Computed values

Task: estimate the GGA-PBEsol result for monoclinic Ag2SiS3 in Cc (under 6 GPa pressure).
Answer: longest S bond length in the first coordination shell 2.467 Å and volume change -8.197 %

Q: What does r²SCAN+U+rVV10 give for CsWH2Cl8 in P-1?
A: The calculated energy gap is 1.47 eV.

Q: What does GGA-PBEsol give for VPd7 in I4/mmm (+1% uniaxial strain along [110])?
A: The density of electronic states g(E) within roughly 0.2 eV on either side of the Fermi level is 1.018 states/eV per atom, the ΔE vs. the undeformed cell is 0.938 meV per atom and the σ_uniaxial (tensile > 0) is 2.175 GPa.

Q: What does r²SCAN give for the (110) surface of Y3GaC in Pm-3m (ending in half a plane of Y over YGaC)?
A: The half the trace of the surface stress tensor (tensile positive) is 1.7 N/m.

Task: estimate the r²SCAN result for orthorhombic Ta3S2 in Aem2 (300 K) (remark: metallic, and in good metals electrons carry most of the heat; the lattice part leaves out scattering by electrons, so may be too high).
Answer: κ_L 13 W/m·K, κ_L (isotopically pure) 13 W/m·K, κ_L at 100 nm grain size 6.6 W/m·K, lattice thermal diffusivity (D_lat) 6.5 mm²/s, C_V 2.04 MJ/(m³ K) and heat-capacity-weighted anharmonic linewidth (% of frequency) 0.32

Q: What does r²SCAN give for GdB4 in P4/mbm?
A: The d(log moment)/d(log volume) is 0.03 and the bulk modulus under hydrostatic loading is 181 GPa.
In the lab, GdB4 (P4/mbm) shows a bulk modulus of 177.2 GPa (powder, 295 K, diamond-cell XRD to 10 GPa).

Task: estimate the r²SCAN+rVV10 result for tetragonal BiCa2SrN in P4/mmm.
Answer: Ca quadrupolar coupling magnitude 9.43 MHz, highest nuclear quadrupole resonance frequency of calcium 2.02 MHz, principal EFG component V_zz at the Bi site 21.0 ×10²¹ V/m², quadrupole asymmetry parameter for bismuth 0.00, Bi quadrupolar coupling magnitude 214 MHz and highest nuclear quadrupole resonance frequency of bismuth 35.7 MHz

Q: What does GGA-PBEsol give for BaSrLaRuO6 in R3 (+3% uniaxial strain along [11-20], other dimensions held) (remark: not the ground state)?
A: The maximum site-projected spin moment is 1.675 μ_B, the ΔE vs. the undeformed cell is 8.242 meV per atom and the σ_uniaxial (tensile > 0) is 5.755 GPa.

Task: estimate the r²SCAN result for triclinic Cs2PdN2O4Cl2 in P-1.
Answer: hole effective mass m_h* at 19° from [100] 14 m₀, hole effective mass m_h* at 15° from the b* axis 22 m₀ and m_h* at 20° from [10−1] 31 m₀

Task: estimate the r²SCAN+rVV10 result for triclinic C2H3AgN3O4Re in P-1.
Answer: conduction-band effective mass 23.00 m₀

Task: estimate the r²SCAN shifted to the HSE06 gap result for trigonal Al2ScLa3O9 in P-3m1.
Answer: refractive index n (λ → ∞) 2.09, electronic dielectric constant 4.36, optical constant n at 589 nm 2.13, birefringence in the long-wavelength limit 0.004, birefringence Δn at 589 nm 0.004 and Abbe number (ν_d) 36

Q: What does MACE-MPA-0 (machine-learned potential) give for tetragonal Co2Mn2Y in I4/mmm (biaxially strained by +1% in the (110) plane)?
A: The ΔE vs. the undeformed cell is 1.664 meV per atom and the mean biaxial stress (tension positive) is 1.722 GPa.

Task: estimate the r²SCAN result for monoclinic Np3YBa4O12 in C2/m.
Answer: hull distance 21 meV per atom, cohesive energy 6.40 eV atom⁻¹, density 7.61 g/cc and formation energy per atom including spin-orbit coupling -3.438 eV atom⁻¹

Q: What does HSE06 give for monoclinic Pa2Li3NaTe6 in C2/m?
A: The calculated energy gap is 1.47 eV.

Q: What does r²SCAN give for Ru2Sn3Pb in Fmm2?
A: The density of electronic states g(E) within roughly 0.2 eV on either side of the Fermi level is 0.666 states/eV per atom, the G_VRH is 61.36 GPa, the isotropic Young's modulus in the Voigt–Reuss–Hill (VRH) scheme is 157.8 GPa, the isotropic Poisson ratio (VRH) is 0.286, the v_L (polycrystal) is 4.409 km/s and the aggregate shear-wave velocity V_S is 2.415 km/s.

Q: What does r²SCAN give for tetragonal Ga2CuIrLa in P4/nmm?
A: The 11 component of the elastic stiffness tensor in Voigt notation is 191 GPa, the 12 component of the elastic stiffness tensor in Voigt notation is 62.0 GPa, the 13 component of the elastic stiffness tensor in Voigt notation is 80.6 GPa, the 33 component of the elastic stiffness tensor in Voigt notation is 142 GPa, the 44 component of the elastic stiffness tensor in Voigt notation is 54.3 GPa and the 66 component of the elastic stiffness tensor in Voigt notation is 51.5 GPa.